DFT-HSE06 gives monoclinic RbS$_{4}$TiY (P2$_{1}$/m) a calculated band gap of 3.04 eV.
DFT-HSE06 gives tetragonal Ir$_{2}$NiRh (I-4m2) a lowest optical phonon frequency at Γ (imaginary shown as negative) of 145.6 1/cm.
DFT-r2SCAN gives orthorhombic Cu$_{3}$La$_{2}$Zn$_{2}$ (Cmcm) a free-carrier plasma frequency of 3.41 eV, an RMS Fermi velocity of 3.66 ×10⁵ m/s, an interconnect figure of merit ρλ of 16.6 ×10⁻¹⁶ Ω m², an ω$_{p}$,min of 3.04 eV, an ω$_{p}$,max of 3.96 eV and a resistivity–mean free path product along the best axis of 12.9 ×10⁻¹⁶ Ω m².
DFT-r2SCAN predicts that cubic silver orthothiophosphate (Ag$_{3}$PS$_{4}$) (P-43n) (remark: signs depend on the cell's orientation) has an electrooptic constant r$_{41}$ of -3.63 pm/V.
HSE06 + SOC gives mobile electrons in orthorhombic Al$_{2}$Ba$_{3}$P$_{4}$ (Pnma) a S (900 K, doping 1e+18 cm⁻³) of -724 μV K⁻¹, a S (900 K, doping 1e+19 cm⁻³) of -526 μV K⁻¹, a S (900 K, doping 1e+20 cm⁻³) of -330 μV K⁻¹ and a S (900 K, doping 1e+21 cm⁻³) of -142 μV K⁻¹.
DFT-r2SCAN predicts that Mg6SeS5 (C2/m) has a frequency of the most intense Raman mode of 250 1/cm, an area percentage of the strongest Raman peak of 41, an absolute Raman efficiency of the dominant peak of 6.9 ×10⁻⁹ per cm per sr, a Raman efficiency (total) of 17 ×10⁻⁹ per cm per sr and an average electronic dielectric constant of 5.04.
DFT (LDA) gives Cs2KAt3 (P-3m1) a θ$_{D}$ from the mean sound velocity of 95.96 K.
SCAN predicts that AgAuTe4 (P2/c) has a mean atomic volume of 28.4 Å³/atom. In experiments on AgAuTe4 (P2/c), the volume is 27.76 Å³/atom (diffraction).